{"compound": "tetragonal HgSn2Bi2", "space_group": "I4/mmm, No. 139", "method": "r²SCAN+rVV10", "atomic volume [A^3/atom]": 34.9}
{"compound": "SrAgAs", "space_group": "P63/mmc", "system": "(10-11) surface, ending in half a plane of Sr over Ag, from the bulk band edges", "method": "DFT (r2SCAN)", "surface ionization potential [eV]": 2.40}
{"compound": "tetragonal Sc4IrIn3", "space_group": "P4/mmm, No. 123", "method": "DFT (r2SCAN)", "interband contribution to ε2 at 0.5 eV": 56, "interband contribution to ε2 at 0.75 eV": 30, "interband contribution to ε2 at 1 eV": 28, "interband contribution to ε2 at 1.25 eV": 22, "interband contribution to ε2 at 1.5 eV": 19, "interband contribution to ε2 at 2 eV": 17}
{"compound": "orthorhombic CsBi3S5", "space_group": "Pnma, No. 62", "method": "r²SCAN+SOC", "Eg (r2SCAN+SOC) [eV]": 1.31}
{"compound": "orthorhombic CsHg2S2Cl", "space_group": "Pmmn, No. 59", "method": "r²SCAN+rVV10", "per-atom electron population of the occupied Cs(5p) states": 6.0, "centroid of the occupied Cs 5p PDOS (E_VBM = 0) [eV]": -7.26, "per-atom electron population of the occupied Hg(5d) states": 9.9, "centroid of the occupied Hg 5d PDOS (E_VBM = 0) [eV]": -6.15, "per-atom electron population of the occupied S(3p) states": 4.9, "per-atom electron population of the occupied Cl(3p) states": 5.8}
{"compound": "trigonal Mn2Os(CN)6 (manganese(II) hexacyanoosmate(II))", "space_group": "P-31m, No. 162", "method": "DFT (r2SCAN)", "stiffness coefficient c11 [GPa]": 90.0, "stiffness coefficient c12 [GPa]": 42.4, "stiffness coefficient c13 [GPa]": 67.0, "stiffness coefficient c33 [GPa]": 128, "stiffness coefficient c44 [GPa]": 48.6, "stiffness coefficient c15 [GPa]": -10.8}
{"compound": "BaCr10S16", "space_group": "P-1", "method": "DFT (r2SCAN)", "hole eff. mass (3° from a) [mₑ]": 3.9, "hole mass 4° off the ab-plane normal [mₑ]": 4.7, "effective mass of holes at 12° to the b-axis [mₑ]": 11}
{"compound": "tetragonal perovskite TiSnO3", "method": "DFT (r2SCAN)", "average frequency weighted by the Ti partial VDOS [cm-1]": 331, "average frequency weighted by the Sn partial VDOS [cm-1]": 104, "average frequency weighted by the O partial VDOS [cm-1]": 382}
{"compound": "TaFe4Ru", "space_group": "F-43m", "method": "DFT (r2SCAN)", "EFG tensor eigenvalue Vzz for Ta [×10²¹ V/m²]": 0.00, "EFG tensor eigenvalue Vzz for Fe [×10²¹ V/m²]": -5.15, "EFG asymmetry parameter η at the Fe site": 0.00, "EFG tensor eigenvalue Vzz for Ru [×10²¹ V/m²]": 0.00}
{"compound": "AgGe4Te5", "space_group": "I4/mmm", "method": "r²SCAN+rVV10", "average QTAIM charge of Ag [e]": 0.20, "average QTAIM charge of Ge [e]": 0.41, "average QTAIM charge of Te [e]": -0.37}
{"compound": "MgS", "space_group": "F-43m", "system": "F on S's site, in the growth that favours it most", "method": "r²SCAN with HSE06 band edges", "defect formation energy ΔHD,q (q = +1, EF = EV) [eV]": -1.51, "defect formation energy ΔHD,q (q = 0, EF = EV) [eV]": 2.08, "defect formation energy ΔHD,q (q = -1, EF = EV) [eV]": 5.86, "defect formation energy ΔHD,q (q = -2, EF = EV) [eV]": 11.08}
{"compound": "CoSi2(111)/YNi2(111) stack", "method": "r²SCAN+rVV10", "work per unit area to separate the interface into two free surfaces [J/m^2]": 3.70, "closest atomic contact across the interface [angstrom]": 2.23, "contact potential difference Φ(film) − Φ(substrate) [eV]": 1.48}
{"compound": "tetragonal CaMnSb2 (100)", "space_group": "P4/nmm, No. 129", "system": "terminated by CaMnSb2 over CaMnSb2", "method": "r²SCAN+rVV10", "out-of-plane displacement of outer calcium atoms (positive away from the slab centre) [angstrom]": -0.24, "out-of-plane displacement of outer manganese atoms (positive away from the slab centre) [angstrom]": -0.32, "out-of-plane displacement of outer antimony atoms (positive away from the slab centre) [angstrom]": 0.10}
{"compound": "tetragonal BaSrBr2F2", "space_group": "P4mm, No. 99", "method": "hybrid DFT (HSE06)", "calculated direct band gap [eV]": 6.09, "calculated band gap with SOC [eV]": 5.90, "calculated smallest direct gap including spin–orbit coupling (SOC) [eV]": 5.90}
{"compound": "tetragonal Bi2PdO4", "space_group": "P4/ncc, No. 130", "system": "conduction electrons", "method": "HSE06+SOC", "thermopower S with 1e+18 carriers/cm³ at room temperature [μV/K]": -508, "thermopower S with 1e+19 carriers/cm³ at room temperature [μV/K]": -313, "thermopower S with 1e+20 carriers/cm³ at room temperature [μV/K]": -137, "thermopower S with 1e+21 carriers/cm³ at room temperature [μV/K]": -39}
{"compound": "orthorhombic P4ON6", "space_group": "Pnnm, No. 58", "system": "oxygen interstitial (O_i)", "method": "r²SCAN with HSE06 band edges", "charge-state transition level (-2/0) referenced to the VBM [eV]": 2.10, "charge-state transition level (-2/0) under the CBM [eV]": 3.92}
{"compound": "Ni(111) on MgO(001) (rock salt structure)", "method": "r²SCAN+rVV10", "remark": "this method failed a lab check: a work of adhesion's change between two substrates", "reversible work per unit area to separate the interface into two free surfaces [J/m^2]": 1.08, "effective work of adhesion min(W_sep, 2γ_metal) [J/m^2]": 1.08, "contact angle [degrees]": 124, "experiment": "Ni on MgO: work of adhesion 0.788 J/m² (liquid metal, sessile drop)"}
{"compound": "orthorhombic CuCr2WO8", "space_group": "Cmmm, No. 65", "method": "r²SCAN+U", "EFG tensor eigenvalue Vzz for Cu [×10²¹ V/m²]": -22.7, "EFG asymmetry parameter η at the Cu site": 0.12, "magnitude of CQ(Cu) [MHz]": 121, "highest Cu NQR frequency [MHz]": 60.4, "EFG tensor eigenvalue Vzz for Cr [×10²¹ V/m²]": 5.04, "EFG asymmetry parameter η at the Cr site": 0.70}
{"compound": "monoclinic Ca8CuN2", "space_group": "C2/m, No. 12", "method": "DFT (r2SCAN)", "electron population outside the atomic regions per formula unit": 2.83}
{"compound": "cubic Lu2Ta2O7", "space_group": "Fd-3m, No. 227", "method": "r²SCAN+SOC", "remark": "The undoped crystal's own electrons and holes change the coefficient by 10 μV/K or more up to 10²⁰ per cm³ at 300 K, up to 10²¹ at 600 K and up to 10²¹ at 900 K, and the second set's often at heavier doping and lower temperature too. Those values hang on the overlap, and on giving electrons and holes the same relaxation time. r2SCAN can close a real gap. HSE06 gives these bands no gap", "Seebeck coefficient S (undoped, DOS scattering, 300 K) [μV/K]": 46, "Seebeck coefficient S (undoped, DOS scattering, 600 K) [μV/K]": 67, "Seebeck coefficient S (undoped, DOS scattering, 900 K) [μV/K]": 72}
{"compound": "Ca2Pt2Sb", "space_group": "C2/c", "method": "DFT (r2SCAN)", "dNN(Pt–Pt) [angstrom]": 2.67, "dNN(Pt–Sb) [angstrom]": 2.68, "dNN(Ca–Pt) [angstrom]": 3.01}
{"compound": "tetragonal BaGd2PtO5", "space_group": "P4/mbm, No. 127", "method": "DFT (r2SCAN)", "average on-site harmonic force constant for barium [N/m]": 84, "average on-site harmonic force constant for gadolinium [N/m]": 207, "average on-site harmonic force constant for platinum [N/m]": 438, "average on-site harmonic force constant for oxygen [N/m]": 168}
{"compound": "trigonal Sr2Zn2O2TeSe", "space_group": "P3m1, No. 156", "method": "DFT (r2SCAN)", "1D u_rms(Sr) at 298 K [angstrom]": 0.099, "1D u_rms(Zn) at 298 K [angstrom]": 0.108, "1D u_rms(O) at 298 K [angstrom]": 0.101, "1D u_rms(Te) at 298 K [angstrom]": 0.099, "1D u_rms(Se) at 298 K [angstrom]": 0.095}
{"compound": "KTaO3/K0.5Na0.5Ta0.25Nb0.75O3 interface, coherently strained to (001)-oriented SrTiO3", "method": "a dielectric-dependent hybrid+SOC", "valence band step from the second layer to the first layer [eV]": -0.169, "calculated band gap Eg of the first layer [eV]": 3.854, "calculated band gap Eg of the second layer [eV]": 3.276}
{"compound": "tetragonal MgAgSb (magnesium silver antimonide)", "space_group": "I-4c2, No. 120", "system": "temperature: 300", "method": "hybrid DFT (HSE06)", "remark": "k-mesh untested", "κph at room temperature along the most thermally conductive direction, from the BTE at the HSE06 level [W m-1 K-1]": 0.58, "isotropic average of κl at room temperature in the absence of isotopic disorder (HSE06 Boltzmann transport calculation) [W m-1 K-1]": 0.56, "lattice thermal conductivity along the a axis at room temperature from the Boltzmann transport equation with HSE06 [W m-1 K-1]": 0.55, "κph,b (300 K, HSE06 BTE) [W m-1 K-1]": 0.55, "HSE06 κph(300 K) along the crystallographic c axis from the Peierls–Boltzmann equation [W m-1 K-1]": 0.58, "experiment": "thermal conductivity 0.85 W/(m K) (300 K, less the electrons' part, fit to measured lattice thermal conductivity)"}
{"compound": "orthorhombic ordered Ge0.4Si0.6", "space_group": "Imma, No. 74", "system": "biaxially strained by +2% in the (010) plane, cell otherwise fixed", "method": "Tersoff (force field)", "E(ε) − E(0) [meV per atom]": 10.92, "average in-plane stress (tensile positive) [GPa]": 3.986}
{"compound": "ZB gallium monoarsenide", "system": "copper–beryllium defect pair (Cu_Ga–Be_Ga)", "method": "DFT (r2SCAN)", "E_rel (lowest found at r = 5.67 Å, q = -3, zero at the nearest pair) [eV]": -0.18}
{"compound": "boron subarsenide (B6As)", "system": "+0.75% shear, axes [0001] and [11-20]", "method": "DFT-PBEsol", "E(ε) − E(0) [meV per atom]": 0.282, "tangential stress [GPa]": 1.311}
{"compound": "orthorhombic Cs2ThMo3O12", "space_group": "Pnnm, No. 58", "method": "DFT (r2SCAN)", "EFG tensor eigenvalue Vzz for Th [×10²¹ V/m²]": -17.1, "EFG asymmetry parameter η at the Th site": 0.47, "magnitude of CQ(Th) [MHz]": 1284, "highest Th NQR frequency [MHz]": 371}
{"compound": "orthorhombic Hf2ZrCo", "space_group": "Cmcm, No. 63", "method": "DFT (r2SCAN)", "magnitude of CQ(Zr) [MHz]": 18.6, "highest Zr NQR frequency [MHz]": 5.57, "EFG tensor eigenvalue Vzz for Co [×10²¹ V/m²]": 8.07, "EFG asymmetry parameter η at the Co site": 0.05, "magnitude of CQ(Co) [MHz]": 82.0, "highest Co NQR frequency [MHz]": 17.6}
{"compound": "K3PrSb2O6", "space_group": "P-3m1", "method": "DFT (r2SCAN)", "ab-plane hole mass [mₑ]": 1.4, "m*h,∥c [mₑ]": 2.0}
{"compound": "Au(110)/BaZrO3(100) stack, fit 3", "method": "r²SCAN+rVV10", "remark": "this method failed a lab check: work of separation", "work per unit area to separate the interface into two free surfaces [J/m^2]": 1.17}